Computed values

Li1 O3 Rb1 Ti1 in No. 63 | r2SCAN meta-GGA | V/N 13.2 A^3/atom
Ba1 Cu4 Sn2 in No. 166 | r2SCAN meta-GGA | D$_{calc}$ 7.22 g/cm³ | decomposition energy ΔE$_{d}$ (compound minus competing phases) 103 meV atom⁻¹ | E$_{coh}$ 3.64 eV per atom | electronic DOS g(E$_{F}$) 0.32 per eV per atom
rock-salt lanthanum monosulphide, pressure: 0.5 GPa | r2SCAN meta-GGA | electrical resistivity at 300 K 17.7 μΩ·cm [expt.: LaS (cubic, Fm-3m) at ambient pressure: resistivity = 25 μΩ cm]
Al1 Ga1 Li1 in No. 65 | r2SCAN, for the best-conducting or the mean polarisation | lowest plasmon energy (best-conducting or mean polarization) 14.06 eV
Ge: germanium with 1 B, 1 Sn and 2 H added, and 3 Ge removed, in charge state −1, structure 7bca14 | PBEsol | energy change from the start 0.01 eV
cadmium(II) iodate in No. 19 | r2SCAN+D4 (remark: without LO-TO splitting) | highest phonon wavenumber at q = 0 (without LO–TO splitting) 788 cm^-1 [expt.: highest zone-centre phonon = 813 cm⁻¹ (powder, 35 K, infrared absorbance)]
Cu3 Li3 O8 V2 in No. 6 | r2SCAN meta-GGA | decomposition energy ΔE$_{d}$ (compound minus competing phases) 27 meV atom⁻¹
Ge1 Mo1 Ti6 in No. 139 | r2SCAN meta-GGA | D$_{calc}$ 5.76 g/cm³ | E$_{coh}$ 4.89 eV per atom | electronic DOS g(E$_{F}$) 0.743 per eV per atom
rock-salt YSe in Fm-3m | r2SCAN meta-GGA | surface energy for the energetically favored orientation and termination 0.47 J/m² | work function Φ for the most stable facet and termination 2.74 eV
Fe1 Mg1 Mo2 O8 in No. 1 | r2SCAN+U | maximum local magnetic moment 3.41 μ_B | volume magnetization μ$_{0M}$ 0.00 T | FM stabilisation energy against the most favourable competing order -15 meV per magnetic atom
OsO2 in P42/mnm | DFT (PBE) | net magnetization 0.00 μ_B/atom
B2 RuAl in Pm-3m, at 5 GPa | DFT (PBE) (remark: without LO-TO splitting) | highest phonon wavenumber at q = 0 (without LO–TO splitting) 324 cm^-1
Mn1 Nb2 S4 in No. 7 | HSE06+D3 | formation energy per atom -1.34 eV per atom
PuO2(OH)2·H2O in P1 | r2SCAN+rVV10 | V/N 11.6 A^3/atom
Ti2CuAl in I4/mmm | r2SCAN meta-GGA | a 3.906 Å | unit cell dimension c 7.861 Å | D$_{calc}$ 5.157 g/cm³ | mean nearest-neighbor separation 2.762 Å
K1 S4 Ta2 in No. 25 | r2SCAN+rVV10 | plasma frequency anisotropy (ω$_{p}$,max − ω$_{p}$,min) 2.67 eV
antimonyl bromide in No. 31 | r2SCAN+D4 | V/N 20.9 A^3/atom
half-Heusler HfPtGe | DFT (PBEsol) (remark: doubtful) | static dielectric constant ε$_{0}$ 20.3
BaAuAl in P63/mmc | r2SCAN+rVV10 (remark: the magnetic order is undecided) | net magnetization 0.00 μ_B/atom
ferroelectric LiNbO3 in R3c | PET-OMAD-S (machine-learned potential) | bulk modulus K 110 GPa [expt.: bulk modulus = 117.38 GPa (trigonal, single crystal, 298 K, Hill average of single-crystal constants, adiabatic, ultrasonic pulse)]
permanganate of potash in No. 88 | r2SCAN meta-GGA | D$_{calc}$ 2.77 g/cm³ | E$_{coh}$ 4.13 eV per atom [expt.: KMnO4 (Pnma): cohesive energy = 2203.8 kJ/mol, or 3.8068 eV per atom (298 K); KMnO4 (orthorhombic, Pnma): density = 2.7 g/cm³ (298 K)]
Au1 Na4 Pt1 in No. 97, wavelength: 633, thickness: 10 | PBEsol, from the optical spectrum | intraband plasma energy ħω_p 5.20 eV
Cl2 S1 Se4 in No. 1 | r2SCAN+rVV10 | formation energy per atom -0.13 eV per atom
C6 Cu1 Li5 N6 in No. 157 | r2SCAN meta-GGA | formation energy per atom -0.27 eV per atom
rock-salt lead monoselenide, (0 0 1) face, film thickness 9.3 Å | MACE-MPA-0 (machine-learned potential) | surface energy per unit area 0.22 J/m²
Re1 Rh1 Ru1 in No. 63 | r2SCAN meta-GGA | formation energy per atom -0.15 eV per atom
F6 Li1 Rh1 in No. 148 | r2SCAN meta-GGA | D$_{calc}$ 3.87 g/cm³ | decomposition energy ΔE$_{d}$ (compound minus competing phases) -27 meV atom⁻¹ | E$_{coh}$ 3.55 eV per atom
C14 Laves phase TiFe$_{2}$, (11$\bar{2}$0) biaxial strain, ε = +1% | DFT (PBEsol) | out-of-plane strain normal to (11$\bar{2}$0) -0.929 %
Cu1 Li1 Sn2 in No. 123 | DFT (PBEsol) | D$_{calc}$ 6.62 g/cm³ | electronic DOS g(E$_{F}$) 0.33 per eV per atom
TlLaO2 in R-3m | r2SCAN meta-GGA | conduction-band effective mass 0.67 m_0
chalcopyrite zinc silicon diarsenide in No. 122 | r2SCAN+rVV10 | D$_{calc}$ 4.75 g/cm³ | decomposition energy ΔE$_{d}$ (compound minus competing phases) -111 meV atom⁻¹ | E$_{coh}$ 3.42 eV per atom [expt.: density = 4.72 g/cm³ (X-ray)]
indium monobromide in No. 63 | r2SCAN+rVV10 | net magnetization 0.00 μ_B/atom